DFT results

CaZnBr₄ (Cmcm, no. 63); hybrid DFT (HSE06); calculated E_g^dir: 4.61 eV; calculated electronic band gap E_g with SOC included: 4.53 eV
Rb₂NaCrI₆ (C2/m, no. 12); hybrid DFT (HSE06); calculated E_g^dir: 2.12 eV; calculated electronic band gap E_g with SOC included: 1.85 eV
Tl₃PmSb₂S₆ (C2/m, no. 12); hybrid DFT (HSE06) (remark: 4f levels left out); calculated E_g^dir: 1.42 eV; calculated electronic band gap E_g with SOC included: 1.20 eV; calculated min. direct gap (incl. SOC): 1.30 eV
CdGeN2 (P41212); hybrid DFT (HSE06); calculated E_g^dir: 2.17 eV
KCaDyCl₆ (P-31c, no. 163); hybrid DFT (HSE06) (remark: 4f levels left out); calculated E_g^dir: 6.86 eV
CaYAgSe₃ (P2₁/m, no. 11); hybrid DFT (HSE06); calculated E_g^dir: 1.59 eV; calculated electronic band gap E_g with SOC included: 1.52 eV
CuMg2AlSe4 (I-4); hybrid DFT (HSE06); calculated E_g^dir: 2.75 eV
CsYCdBr₆ (P312, no. 149); hybrid DFT (HSE06); calculated E_g^dir: 4.66 eV; calculated electronic band gap E_g with SOC included: 4.53 eV; calculated min. direct gap (incl. SOC): 4.53 eV
BaY₂Se₄ (Cmcm, no. 63); hybrid DFT (HSE06); calculated E_g^dir: 2.07 eV; calculated electronic band gap E_g with SOC included: 1.62 eV; calculated min. direct gap (incl. SOC): 2.03 eV
PaPtAl (F-43m, no. 216); DFT (r2SCAN); calculated E_g^dir: 0.59 eV
NH₃SO₃ (Pbca, no. 61); hybrid DFT (HSE06); calculated E_g^dir: 7.74 eV; calculated electronic band gap E_g with SOC included: 7.74 eV
rhombohedral tricalcium silicate (R3m, no. 160); GW (G₀W₀@r²SCAN); calculated E_g^dir: 6.21 eV; quasiparticle residue at the top of the valence band: 0.78; CBM quasiparticle weight Z: 0.86
Mg₂RuH₄ (Cmcm, no. 63); hybrid DFT (HSE06); calculated E_g^dir: 2.96 eV; calculated electronic band gap E_g with SOC included: 1.63 eV
K3Y3TeS8 (R-3m); r²SCAN+rVV10; calculated E_g^dir: 2.23 eV; calculated electronic band gap E_g with SOC included: 2.02 eV
AgNiPtO4 (Imma); hybrid DFT (HSE06); calculated E_g^dir: 0.54 eV
C₁₄H₁₂N₂O₄SZn (P-1, no. 2); hybrid DFT (HSE06); calculated E_g^dir: 3.57 eV; calculated electronic band gap E_g with SOC included: 3.45 eV
SnCl4·5H2O (C2/c); hybrid DFT (HSE06); calculated E_g^dir: 4.91 eV; calculated electronic band gap E_g with SOC included: 4.90 eV; calculated min. direct gap (incl. SOC): 4.90 eV
Rb₂PaS₃ (C2/m, no. 12); hybrid DFT (HSE06); calculated E_g^dir: 2.45 eV
Gd2TiO5 (Pnma); hybrid DFT (HSE06); calculated E_g^dir: 5.25 eV
Na₆CdBr₂Cl₆ (Fm-3m, no. 225); hybrid DFT (HSE06); calculated E_g^dir: 5.57 eV; calculated electronic band gap E_g with SOC included: 5.56 eV
TlInSnBr₆ (P312, no. 149); hybrid DFT (HSE06); calculated E_g^dir: 2.87 eV; calculated electronic band gap E_g with SOC included: 2.37 eV; calculated min. direct gap (incl. SOC): 2.70 eV
Ca₂FeWO₆ (P1, no. 1); hybrid DFT (HSE06); calculated E_g^dir: 2.16 eV; calculated electronic band gap E_g with SOC included: 2.07 eV
CuIn₂AsS₂ (I-4m2, no. 119); hybrid DFT (HSE06); calculated E_g^dir: 0.64 eV; calculated electronic band gap E_g with SOC included: 0.63 eV
TlBiS2 (R-3m), on the r2SCAN+rVV10 structure; r²SCAN with spin-orbit coupling; calculated E_g^dir: 0.11 eV [measured: band gap 0.4 eV]
SrLa2O4 (Pnma); hybrid DFT (HSE06); calculated E_g^dir: 4.74 eV
Li₅FeBr₈ (Cmmm, no. 65); r²SCAN+U; calculated E_g^dir: 1.95 eV
Zr2N2S (P-3m1); hybrid DFT (HSE06); calculated E_g^dir: 2.61 eV; calculated electronic band gap E_g with SOC included: 1.42 eV [measured: Zr2N2S (P63/mmc): optical gap 2.9 eV (film, nanostructure, 99 nm, ellipsometry)]
C16H21NO2 (P21); hybrid DFT (HSE06); calculated E_g^dir: 4.97 eV; calculated electronic band gap E_g with SOC included: 4.88 eV
Er₂Mn₂O₇ pyrochlore; hybrid DFT (HSE06) (remark: 4f levels left out); calculated E_g^dir: 2.69 eV
GeSeS (P21/c); HSE06+D3; calculated E_g^dir: 2.87 eV; calculated electronic band gap E_g with SOC included: 2.47 eV; ρ: 4.15 g cm⁻³; signed distance to the hull of all other phases (positive above): 6 meV per atom [measured: GeSeS (α): density 4 g/cm³]
Rb2CeAcTe4 (P2/m); r²SCAN+rVV10; calculated E_g^dir: 1.08 eV; calculated electronic band gap E_g with SOC included: 1.01 eV
CaTi₂O₄ (I4₁/a, no. 88); hybrid DFT (HSE06); calculated E_g^dir: 2.34 eV